Mg5ZnS2Te4 (P3m1, #156), -1.2% biaxial strain in the (0001) plane by hybrid DFT (HSE06) → lattice parameter along the a axis 4.283 Å, c 21.61 Å, density 3.684 g/cm^3, mean NN distance 2.579 Å, minimum first-shell distance around S 2.346 Å, maximum first-shell bond length around sulfur 2.559 Å
C8H14O8 (P-1, #2) by r2SCAN+rVV10 → conduction-band density-of-states effective mass 15 m0, effective conduction band density of states (300 K) 1.5e+21 cm^-3, splitting between the lowest and second-lowest conduction bands 0.00 eV, hole effective mass m_h* 20 m0, m_dh* 14 m0, effective density of states in the valence band at 300 K 1.3e+21 cm^-3
MgMnC2O6 (R-3, #148), Fe dopant on a Mn site, 1 in 4 by DFT (PBEsol) → cell spin magnetic moment 19 Bohr magnetons, maximum atom-resolved spin moment 4.335 Bohr magnetons
Nb3Rh2Ir3 (Pmmm, #47) by DFT (r2SCAN) → bulk modulus K 278 GPa
junction between KTaO3 and KNbO3, (001) orientation, at the in-plane lattice constant of SrTiO3 by a dielectric-dependent hybrid+SOC (remark: this method failed a lab check: barrier for electrons) → CBO (KNbO3 − KTaO3) -0.672 eV
GaAl4N2As3 (R3m, #160) by PET-MAD-S 1.6 (machine-learned potential) → lowest zone-center optical phonon frequency (negative if imaginary) 55.00 cm^-1
Li3Al(BO3)2 (P-1, #2) by DFT (r2SCAN) → conduction-band density-of-states effective mass 0.62 m0, effective conduction band density of states (300 K) 1.2e+19 cm^-3, splitting between the lowest and second-lowest conduction bands 1.49 eV, hole effective mass m_h* 9.4 m0, m_dh* 9.2 m0, effective density of states in the valence band at 300 K 7e+20 cm^-3
hexagonal ZnTe (P6_3mc, #186), -0.75% biaxial strain in the (10-10) plane by DFT (r2SCAN) → lowest zone-center optical phonon frequency (negative if imaginary) 41.53 cm^-1, average κ_L at 300 K 17.51 W/m-K, κ_L (⊥ c, 300 K) 17.38 W/m-K, c-axis component of the lattice thermal conductivity tensor at 300 K 17.77 W/m-K, average κ_L at 300 K (isotopically pure) 18.17 W/m-K [experiment: unstrained ZnTe (F-43m): thermal conductivity 18 W/(m K) (300 K); unstrained ZnTe (cubic, F-43m): thermal conductivity 0.18 W/(cm K), or 18 W/(m K) (300 K)]
Tl3AsSe3 (R3m, #160), (12-32) face by r2SCAN+rVV10 → E_surf 0.34 J m-2
Cd3I5 (P3m1), neutral Cd vacancy by r2SCAN+rVV10 → vacancy-induced change in total magnetic moment 0.00 Bohr magnetons
La2Ni3ZnSi4 (P-4m2, #115) by DFT (r2SCAN) → V/N 16.5 Å³ per atom
GaN, Fe dopant on a Ga site neighboring a Be dopant on a Ga site by hybrid DFT (HSE06) → E_b (positive means attraction) for Fermi energy at the valence band edge 0.25 eV, E_b (positive means attraction) for Fermi energy at mid-gap 0.01 eV, E_b (positive means attraction) for Fermi energy at the conduction band edge -0.41 eV, E_b (positive means attraction) for neutral pair from neutral constituents 0.23 eV
Cr4Mn3Ru (Pmmm, #47) by DFT (r2SCAN) → electronic DOS in a window of about ±0.2 eV centered on the Fermi energy 1.436 states/eV per atom
Sc3FeAl3Sn2 (P-62m, #189) by DFT (r2SCAN) → V/N 19.2 Å³ per atom
Sc3Ni20B6 (Fm-3m, #225) by DFT (r2SCAN) → absorption cross section per unit volume of a small sphere in water from 400 to 700 nm 15 μm²/μm³, absorption cross section per unit volume of a small sphere in water from 700 to 1350 nm 4.8 μm²/μm³
FrCuVF6 (Imma, #74) by r2SCAN+U → electron effective mass m* 17.00 m0
ZnInGaO4 (R3m, #160), interstitial H, in the growth that favours it most by r2SCAN with HSE06 band edges → formation energy in the +1 charge state with the Fermi level at the valence band maximum -1.53 eV, formation energy in the 0 charge state with the Fermi level at the valence band maximum 1.45 eV
Ca3ScSe4 (P4/mmm, #123) by DFT (r2SCAN) → formation energy from the elements -2.15 eV atom⁻¹
TiV2CrTc2 (Cmmm, #65) by DFT (r2SCAN) → density 7.97 g/cm^3, energy above the lowest-energy combination of other phases 99 meV per atom, cohesive energy E_c 5.31 eV atom⁻¹, density of states at the Fermi energy 0.63 per eV per atom
Ca2Ag4F9 (C2/c, #15) by DFT (r2SCAN) → magnetic moment per atom 0.07 μB per atom
TiNiGa (P-62m, #189) by MACE-MPA-0 (machine-learned potential) → V/N 13.9 Å³ per atom [experiment: volume 14.08 Å³/atom (diffraction)]
Ruddlesden–Popper Ba3Zr2O7, Zr-on-Ba antisite, site 4e at 0 0 0.19 by DD-RSH-CAM (remark: further charges may be stable) → (2+/1+) thermodynamic transition level above the valence band edge 5.09 eV, (2+/1+) thermodynamic transition level below the conduction band edge 0.84 eV, (1+/0) thermodynamic transition level above the valence band edge 5.29 eV, donor ionization energy (1+/0) 0.64 eV
VMn2CoIr2Ga2 (P-4m2, #115) by DFT (r2SCAN) → calculated band gap including spin-orbit coupling 0.00 eV
La2Pd3ZnSn4 (P-4m2, #115) by DFT (r2SCAN) → interband contribution to ε_2 at 0.5 eV 54, interband contribution to ε_2 at 0.75 eV 29, interband contribution to ε_2 at 1 eV 21, interband contribution to ε_2 at 1.25 eV 16, interband contribution to ε_2 at 1.5 eV 14, interband contribution to ε_2 at 2 eV 17
FePd9Au2 (P4/mmm, #123) by DFT (r2SCAN) → V/N 15.2 Å³ per atom
4M-YSeF by DFT (r2SCAN) → energy above the convex hull 12 meV per atom, cohesive energy E_c 5.71 eV atom⁻¹, density 4.83 g/cm^3
EuPtAs (I4_1md, #109) by DFT (r2SCAN) → magnetic moment per atom 0.00 μB per atom [experiment: saturation moment per atom 2.333 μB (tetragonal LaPtSi-type, single crystal, in a saturating field, 2 K, isothermal magnetisation)]
NaAg(CN)2 (C2/c, #15) by DFT (r2SCAN) → Na-projected mean phonon frequency 172 cm^-1, Ag-projected mean phonon frequency 83 cm^-1, C-projected mean phonon frequency 636 cm^-1, N-projected mean phonon frequency 523 cm^-1
Mg5MnCl12 (C2/m, #12) by r2SCAN+U+rVV10 → avg. Bader charge (Mg) 1.74 e, avg. Bader charge (Mn) 1.45 e, avg. Bader charge (Cl) -0.84 e
Sc4OsCl4 (C2/c, #15) by DFT (r2SCAN) → V/N 21.9 Å³ per atom
Ca2CoAlO5 (P1, #1) by r2SCAN+U → energy above the convex hull 36 meV per atom, density 3.86 g/cm^3
Cu2HgPbS4 (I-42m, #121), -1% biaxial strain in the (001) plane by PET-OMat-S (machine-learned potential) → elastic strain energy 0.742 meV per atom, direction-averaged in-plane stress σ_ip (positive for tension) -0.539 GPa